Calculated properties

r2SCAN+rVV10 predicts that In2MoO4(TeO3)2 (space group P2_1/c) has a stiffness matrix element C46 of -10.3 GPa.
r2SCAN+U and HSE06 predicts that Ba3MgW2O9 (space group C2) has a static dielectric constant κ of 22.
HLE17 gives YRhZn4 (space group F-43m) a median energy of optical transitions of 1.563 eV.
DFT (LDA) gives BaAuZnGa2 (space group I-4m2) a volume of 21 Å³/atom.
r2SCAN, of the electrons alone, at long wavelengths gives Si11As6H6F4 (space group P3) a birefringence δ of 0.343 and a refraction index of 2.416.
DFT-r2SCAN predicts that CeMg2Si2 (space group P4/mmm) has an average imaginary part of the interband relative permittivity (800–2500 nm) of 37.
DFT-r2SCAN predicts that K2HgO2 (space group I4/mmm) has a stiffness matrix element C11 of 46.0 GPa, a stiffness matrix element C12 of 19.5 GPa, a stiffness matrix element C13 of 22.3 GPa, a stiffness matrix element C33 of 105 GPa, a stiffness matrix element C44 of 10.1 GPa and a stiffness matrix element C66 of 22.3 GPa.
DFT-r2SCAN predicts that Cu2InAlSe4 (space group Aem2) has a volume of 23 Å³/atom.
rVV10 gives SnGe5P6 (space group Cm) (at 6 GPa) a minimum optical phonon frequency ω_min at the Γ point (imaginary modes negative) of 58.69 cm⁻¹.
DFT-r2SCAN predicts that Sc9InAl2 (space group P4/mmm) has a net spin moment of 0.5 μB per atom.
DFT-HSE06 gives K2MgHF3 (space group Immm) a calculated min. direct gap of 7.20 eV and a calculated band-gap energy (incl. SOC) of 6.34 eV.
DFT-r2SCAN gives Sr8O7(O2) (space group P4/mmm) a calculated min. direct gap of 2.96 eV.
DFT-r2SCAN predicts that a random alloy of Cr2Ga0.75Ge0.25C (space group P63/mmc) has a formation energy from the elements of -0.1 eV per atom.
DFT-r2SCAN gives CaGeP2 (space group I-42d) an avg. Bader charge (Ca) of 1.49 e, an avg. Bader charge (Ge) of 0.76 e and an avg. Bader charge (P) of -1.13 e.
DFT-r2SCAN predicts that CaIn5O8 (space group F-43m) (at 10 GPa) has a density of electronic states g(E) within roughly 0.4 eV on either side of the Fermi level of 0.082 states/eV per atom.
r2SCAN+U predicts that MgMo2O4 (space group Cm) has a bulk modulus B of 138 GPa.
r2SCAN+rVV10 predicts that C9H4Cl6O4 (space group P2_1) has a volume of 14 Å³/atom. Experiment gives C9H4Cl6O4 (P21) a volume of 15.02 Å³/atom (173 K, diffraction).
r2SCAN+rVV10 gives amorphous SbSeS (atomic ratio Sb:Se:S = 23:51:26) (remark: a learned potential made the glass; this method failed its lab check; its conductivities tend to be low) a harmonic Allen-Feldman heat conductivity at 300 K of 0.142 W/(m·K) and a thermal diffusivity at 300 K of 0.108 mm²/s.
HSE06 + spin-orbit coupling gives electrons in BaLaAgTe2S (space group Cmcm) a highest power factor normalised by the relaxation time at 300 K of 3.2 ×10¹⁰ W/(m K² s), a highest power factor normalised by the relaxation time at 600 K of 9.0 ×10¹⁰ W/(m K² s) and a highest power factor normalised by the relaxation time at 900 K of 17 ×10¹⁰ W/(m K² s).
DFT-r2SCAN predicts that LaTa4O12 (space group Im-3m) has a bulk modulus B of 215 GPa.
GFN1-xTB (tight binding) gives orthorhombic Bi2Se3 (space group Pnma) (uniaxial strain ∥ [010]: -1.5%) (remark: doubtful: it relaxed to a cell whose proportions differ from the given one's by over 8%) an E_strain of 1.158 meV per atom and a σ_uniaxial (tensile > 0) of -0.978 GPa.
r2SCAN+U+rVV10 gives V2BrClF4 (space group P2_1/m) a bulk modulus B of 38 GPa.
r2SCAN+rVV10 with HSE06 band edges gives Fm-3m Ag(111) on F-43m ScNiSb(110), fit 3 (remark: this method failed a lab check: a barrier's change between two metals on one substrate) a Schottky barrier height for electrons of 0.281 eV and a Schottky barrier height for holes of 0.0794 eV.
DFT-r2SCAN gives In substituting for Ta in wolframite-type ScTaO4 (space group P2/c) (1 in 8) an energy of substitution of 9.6 eV.